DFT results

crystal	symmetry	system	theory	remark	result	expt.
Zr2ON2	P1, No. 1	-	hybrid DFT (HSE06)	-	calculated direct band gap 2.93 eV; calculated band-gap energy (incl. SOC) 2.83 eV	-
johachidolite CaAlB3O7	-	-	DFT (r2SCAN)	-	c-axis electron effective mass 0.71 mₑ; electron effective mass along a 1.0 mₑ; conduction-band effective mass along b 1.5 mₑ	-
BiPtSe	P213, No. 198	(210) face	r2SCAN+rVV10	-	electron work function 4.51 eV	-
magnesium orthotellurate	R3, No. 146	calculated at 300 K	DFT (r2SCAN)	-	cubic anharmonic force as a percentage of the harmonic force at classical thermal displacements 13; four-phonon scattering as a percentage of all scattering of heat-carrying phonons 3; percentage of κ_lat carried by phonon coherences 2	-
C19H16N4O	Cc, No. 9	-	hybrid DFT (HSE06)	-	calculated energy band gap 3.66 eV	-
ordered Mg0.5Zn0.5Al2O4	R-3m, No. 166	-	DFT (r2SCAN)	-	E_ST (hole) 0.36 eV; depth of the in-gap state of the self-trapped hole 0.83 eV	-
MnPtGe	P-6m2, No. 187	-	DFT (r2SCAN)	-	plasma frequency ω_p 5.53 eV; rms band velocity at the Fermi level 7.30 ×10⁵ m/s; ρ_0λ product 12.9 ×10⁻¹⁶ Ω m²; ω_p,min 5.52 eV; largest principal value of ω_p 5.54 eV; ρ × λ (best axis) 12.0 ×10⁻¹⁶ Ω m²	-
MnTiN2	P4/mmm, No. 123	partner: MgO(001), face: (0 0 1)	a learned potential, on a structure that it relaxed and DFT didn't	-	W_ad on MgO(001) (MLIP energies and relaxed geometry, no DFT relaxation) 2.10 J m-2; wetting ratio with MgO(001) from a machine-learned potential (structure relaxed with that potential, not with DFT) 0.89	-
AgCu2AsS4	Pmn21, No. 31	(010) face	DFT (r2SCAN)	-	surface IP 5.42 eV	-
barium aluminum tantalate	Fm-3m, No. 225	-	GW (G₀W₀@HSE06)	-	calculated minimum vertical band gap 5.801 eV	-
K5SrNbP4	Cc, No. 9	-	r2SCAN+rVV10	-	shortest Nb–P bond length 2.40 Å; shortest Sr–P bond length 3.09 Å; shortest K–P bond length 3.19 Å	-
Fr5CuBi2	R-3m, No. 166	-	r2SCAN+rVV10	-	mean Bader charge on francium atoms 0.63 e; mean Bader charge on copper atoms -0.33 e; mean Bader charge on bismuth atoms -1.41 e	-
Mg3N2	P-3m1	-	DFT (r2SCAN)	-	calculated energy band gap 2.34 eV	Mg3N2 (Ia-3): band gap 2.8 eV
Nb6AlPb	Pm-3, No. 200	-	r2SCAN+SOC	-	atomic volume 18.3 Å^3/atom	-
InTeS	P21/c, No. 14	holes	HSE06 + SOC	-	Seebeck coefficient at 600 K and a carrier concentration of 1e+18 cm⁻³ 217 μV K⁻¹; Seebeck coefficient at 600 K and a carrier concentration of 1e+19 cm⁻³ 465 μV K⁻¹; Seebeck coefficient at 600 K and a carrier concentration of 1e+20 cm⁻³ 284 μV K⁻¹; Seebeck coefficient at 600 K and a carrier concentration of 1e+21 cm⁻³ 90 μV K⁻¹	-
BaBiAs2	C2/m, No. 12	-	r2SCAN+rVV10	-	Fermi-level DOS projected onto Ba 5d orbitals (per eV per Ba atom) 0.057; Fermi-level DOS projected onto Bi 6s orbitals (per eV per Bi atom) 0.017; Fermi-level DOS projected onto Bi 6p orbitals (per eV per Bi atom) 0.061; Fermi-level DOS projected onto As 4s orbitals (per eV per As atom) 0.009; Fermi-level DOS projected onto As 4p orbitals (per eV per As atom) 0.14	-
Rb8Fe2O7	P21/c	-	DFT (r2SCAN)	-	paramagnetic Curie–Weiss temperature -376 K	-
Cs3Rb2TlCl6	C2/m, No. 12	-	r2SCAN+rVV10	-	ΔE_hull 32 meV/atom; crystal binding energy relative to isolated atoms 3.29 eV/atom; volumetric mass density 3.64 g cm⁻³; heat of formation with spin-orbit effects included -2.086 eV/atom	-
Sr2V3O8	C2/m, No. 12	-	GW (G₀W₀@r2SCAN)	-	calculated energy band gap 1.61 eV	-
RbFe2P2	I4/mmm, No. 139	point defect Ni(i)	DFT (r2SCAN)	-	binding energy of a single interstitial Ni atom -1.29 eV; volume change on inserting one Ni atom 9.2 Å³; total magnetic moment of the cell with one extra Ni atom relative to the pristine cell 0.00 Bohr magnetons	-
Mn3(PO4)2	P-1	-	hybrid DFT (HSE06)	-	highest Mn on-site moment magnitude within atom-centered spheres 4.22 Bohr magnetons	-
Ag3GeS4	Pmn21, No. 31	-	MS2	doubtful: it includes the strain energy of another functional's geometry	E_f -0.10 eV/atom	-
PaCo2SiC	Cmcm, No. 63	-	DFT (r2SCAN)	-	magnetic moment per atom 0.00 μB per atom	-
Ti6SeO5	P-62m, No. 189	biaxial ε_∥ = +1%, (10-10) plane	DFT (PBEsol)	-	calculated energy band gap 0.00 eV	-